orthorhombic ZnBe2S3 in Fdd2 | r²SCAN+rVV10 | net magnetic moment μ 0.00 μ_B/atom
cubic Y3AlO in Pm-3m | r²SCAN+U | net magnetic moment μ 0.00 μ_B/atom
rhombohedral MgZrO3 in R3c | r2SCAN | principal EFG component V_zz at the Mg site 0.60 ×10²¹ V/m² | η_Q(Mg) 0.00 | magnitude of the Mg quadrupole coupling constant 2.88 MHz | highest Mg NQR frequency 0.865 MHz | principal EFG component V_zz at the Zr site 5.50 ×10²¹ V/m² | η_Q(Zr) 0.00
half-Heusler ZrCoSb | r2SCAN | rigidity modulus 86.2 GPa | tensile modulus 216 GPa | Poisson's ratio (μ) 0.25 | crystal density 8.10 g/cm³ | bulk modulus 146 GPa | universal anisotropy 0.21; vs experiment: Young's modulus 201 GPa, bulk modulus 135 GPa
tetragonal TaNbNiRh in P4mm | r2SCAN | mean atomic volume 15.2 Å³ per atom
tetragonal Sr2CuInO3S in P4/nmm | PBEsol (remark: doubtful) | orientationally averaged electronic relative permittivity ε_r,∞ 5.729 | orientationally averaged refractive index in the long-wavelength limit 2.394
cubic MgY3C in Pm-3m | PBEsol | minimum optical phonon frequency ω_min at the Γ point (imaginary modes negative) 103.8 cm⁻¹
orthorhombic Cs3KRb2O6 in Imm2, +2.4% biaxial strain in the (001) plane | PBEsol | m_h* (harmonic average over directions) 2.151 m_0 | energy relative to the unstrained structure 3.759 meV/atom | average in-plane normal stress (+ tensile, − compressive) 1.200 GPa
monoclinic YS2 in P2_1/c | HSE06 | electronic dielectric constant 7.92 | refractive index 2.81 | birefringence 0.405 | reflectivity below the band gap 0.226 | electronic polarizability α_e 10.1 Å³ per formula unit
NbWB4 in R-3m, 2 + 2 superlattice | WC | density of states within about 0.4 eV of the Fermi energy 0.259 states/eV per atom
monoclinic Y4Co2Sn5 in C2/m | PBEsol+DMFT | largest screened d-shell local moment in the paramagnetic phase 0.306 Bohr magnetons | largest instantaneous d-electron local moment 1.409 Bohr magnetons | quasi-particle mass in units of the bare band mass 1.285
Hf3Co2Zn3 in P-62m | r2SCAN | partial DOS of Hf 5d states at E_F per eV and Hf atom 0.84 | partial DOS of Co 3d states at E_F per eV and Co atom 0.46 | partial DOS of Zn 3d states at E_F per eV and Zn atom 0.015
monoclinic C4H4CaO6 in C2/c, substitutional fluorine impurity at the oxygen site, site 8f at 0.1 0.46 0.8 | r²SCAN+rVV10 with HSE06 band edges | trap level E_t − E_v (-1/+1) 2.63 eV | trap depth E_c − E_t (-1/+1) 3.68 eV
tetragonal Ti6ZnSn in P4/mmm, +0.75% biaxial strain in the (001) plane | PET-MAD-S 1.6 (machine-learned potential) | energy relative to the unstrained structure 0.386 meV/atom | average in-plane normal stress (+ tensile, − compressive) 0.539 GPa
monoclinic Pd2Au in C2/c | r2SCAN | crystal density 14.3 g/cm³
monoclinic Hf2SnS4Se2 in Cm | PET-MAD-S 1.6+D3(BJ) (machine-learned potential) | mean atomic volume 23.8 Å³ per atom
Sr2SnBiP in P21/m, electrons | HSE06 + spin-orbit coupling | thermoelectric power at 300 K and a carrier density of 1e+18 cm⁻³ -302 μV/K | thermoelectric power at 300 K and a carrier density of 1e+19 cm⁻³ -128 μV/K | thermoelectric power at 300 K and a carrier density of 1e+20 cm⁻³ -34 μV/K
MgSc2Se4 spinel, scandium-on-magnesium antisite defect, in the growth that favours it most | r²SCAN with HSE06 band edges | charge-state +1 formation energy (E_F at the VB maximum) -1.02 eV | charge-state 0 formation energy (E_F at the VB maximum) 0.98 eV
tetragonal Pt3Ni2Au in P4/mmm, at 5 GPa | AM05 | density of states within about 0.2 eV of the Fermi energy 1.297 states/eV per atom | spin polarization near E_F -34.41 % | largest on-site spin moment 0.659 Bohr magnetons
tetragonal Ni9CuGa2 in P4/mmm | r²SCAN + spin-orbit coupling | anisotropy constant K -0.040 MJ/m³ | MAE -0.0036 meV per magnetic atom | spin contribution to the magnetization 0.36 T
RbLiYI5 in C2/c | r²SCAN+rVV10 | principal EFG component V_zz at the Rb site 3.55 ×10²¹ V/m² | η_Q(Rb) 0.70 | magnitude of the Rb quadrupole coupling constant 11.5 MHz | highest Rb NQR frequency 6.18 MHz | principal EFG component V_zz at the Li site -0.022 ×10²¹ V/m² | η_Q(Li) 0.65
beta-SiC | r2SCAN | maximum longitudinal piezoelectric stress coefficient 0.11 C/m² | highest longitudinal piezoelectric charge constant d 0.2 pC/N | highest shear-mode piezoelectric charge coefficient 0.4 pC/N | magnitude of the hydrostatic piezoelectric strain constant 0.0 pC/N | largest longitudinal open-circuit electric field per unit uniaxial stress 2.4 mV m/N | (k_t²)_max 0.0 %
rhombohedral CaNi3(CO3)4 in R32 | r²SCAN+U | √⟨u_c²⟩ of O at 298 K 0.123 angstrom | O RMS displacement ⊥ c at 298 K 0.094 angstrom
trigonal BiScSbO6 in P-31c | r2SCAN | electron occupation of the 5s subshell per antimony atom 0.7 | E_F-referenced center of mass of the occupied Sb 5s partial DOS -8.27 eV | electron occupation of the 5p subshell per antimony atom 1.0 | E_F-referenced center of mass of the occupied Sb 5p partial DOS -5.03 eV | electron occupation of the 2p subshell per oxygen atom 5.0 | E_F-referenced center of mass of the occupied O 2p partial DOS -2.89 eV
tetragonal Ca2GeSiN4 in I-4, missing calcium atom, site 2c at 0 0.5 0.25 | r²SCAN with HSE06 band edges | zero-phonon energy for electron capture at a centre of charge -1 3.96 eV | lattice reorganization energy λ (e⁻ capture, initial q = -1) 0.77 eV | average phonon energy for electron capture in charge state -1 64 meV | lower bound on the Huang–Rhys factor S for electron capture in charge state -1 12.0 | classical energy barrier to non-radiative electron capture by the defect in charge state -1 3.32 eV | free-to-bound emission peak (radiative electron capture, initial q = -1) 3.19 eV
hexagonal La3RhIr2Sn3 in P-62m | r2SCAN | formation enthalpy -0.90 eV per atom
orthorhombic Cu2CdGeSe4 in Pmn2_1, substitutional antimony impurity at the germanium site, in the growth that favours it most | r²SCAN with HSE06 band edges | formation energy (E_F = E_g/2) 1.02 eV
tetragonal Nb3Cu in P4/nmm | PET-OMat-S (machine-learned potential) | formation enthalpy 0.04 eV per atom
monoclinic AgPdP2O7 in C2 | r²SCAN shifted to the HSE06 gap | long-wavelength refractive index 2.99 | electronic dielectric constant 8.93 | refractive index at 589 nm 1.94 | birefringence Δn at long wavelengths 2.044 | Δn at 589 nm 0.148 | direct absorption onset at α = 1 μm⁻¹ 0.91 eV
triclinic KNaMnSe3 in P-1 | r²SCAN+rVV10 | formation enthalpy -0.98 eV per atom
tetragonal ScZrS in P4/nmm | r2SCAN | optical absorption per unit volume of a small spherical particle in water between 400 and 700 nm 22 μm²/μm³ | optical absorption per unit volume of a small spherical particle in water between 700 and 1350 nm 8.9 μm²/μm³
Ga5As3S3 in Pmm2, interstitial S | HSE06 (remark: further charges may be stable) | trap level E_t − E_v (-2/0) 1.66 eV | trap depth E_c − E_t (-2/0) 0.05 eV